First-principles data

[r²SCAN] ZrPdIn [P-62m]: E_f = -0.68 eV per atom
[r²SCAN+U] TiNiY2O6 [R3]: E_f = -3.22 eV per atom
[r²SCAN] LiSi [I41/a]: E_f = -0.21 eV per atom; vs expt.: formation enthalpy -36.61 kJ/mol (powder, 298 K)
[r²SCAN] Cm5O4(SeO3)2Cl3 [C2/m]: E_f = -2.67 eV per atom
[PBEsol] PbCdAg2S3Te [Cm]: E_f = -0.19 eV per atom
[HSE06] Pt2VSnSe8 [P2/m] (remark: doubtful: it includes the strain energy of another functional's geometry): E_f = -0.53 eV per atom
[optB86b-vdW] Bi2Sb2Se3 [R-3m]: E_f = -0.27 eV per atom
[r²SCAN] Sc2CuSe4 [Fd-3m]: E_f = -1.41 eV per atom
[r²SCAN+U] VNiO4 [Cmcm]: E_f = -1.69 eV per atom
[r²SCAN] SiPF7 [P2_13]: E_f = -2.98 eV per atom
[r²SCAN+SOC] ZnYCa [I4mm]: E_f = -0.19 eV per atom
[r²SCAN+rVV10] ordered Sn0.5Ge0.5Se [R3m]: E_f = -0.28 eV per atom
[r²SCAN] Nb2MgRa3O9 [P-3m1]: E_f = -3.12 eV per atom
[rev-vdW-DF2] ordered GaTe0.625Se0.375 [Pm], ordered, space group Pm, 47% unlike pairs: E_f = -0.40 eV per atom
[SCAN+rVV10] TaRu2Si [P4/mmm]: E_f = -0.62 eV per atom
[r²SCAN] anatase titanium dioxide [I4_1/amd]: E_f = -3.37 eV per atom; vs expt.: formation enthalpy -939.7 kJ/mol (anatase, 298 K)
[PBEsol] Ta4GeSn3 [Cm]: E_f = 0.15 eV per atom
[r²SCAN] KSbF4 [Pmmn]: E_f = -2.74 eV per atom
[PET-MAD-S 1.6 (machine-learned potential)] Cu3Rb2KAs2 [R-3m]: E_f = -0.36 eV per atom
[r²SCAN] YBaIO6 [P312]: E_f = -2.07 eV per atom
[PBEsol] BeMgCd2Te4 [P-42m]: E_f = -0.45 eV per atom
[r²SCAN] Sn2MgO5 [Cc]: E_f = -2.11 eV per atom
[SevenNet-l3i5+D3(BJ) (machine-learned potential)] TiP2O6F2 [P-3]: E_f = -2.60 eV per atom
[r²SCAN] FeRuPtGa [F-43m]: E_f = -0.39 eV per atom
[r²SCAN] BiRh3Ca2 [R-3m]: E_f = -0.50 eV per atom
[PBEsol+D3] MgRbAs [P4/nmm]: E_f = -0.70 eV per atom
[mBEEF] Ni4ZrSc2Si4 [Immm] (remark: doubtful: it includes the strain energy of another functional's geometry): E_f = -0.84 eV per atom
[PBEsol] Zr3ScAu4 [I4mm]: E_f = -0.59 eV per atom
[r²SCAN] Ti3C2N [P-3m1]: E_f = -1.34 eV per atom
[r²SCAN+rVV10] PdTe5 [P2/m]: E_f = -0.14 eV per atom
[r²SCAN] NiCoScP2 [I-4m2]: E_f = -0.97 eV per atom
[r²SCAN] CaAg5In [I-4m2]: E_f = -0.19 eV per atom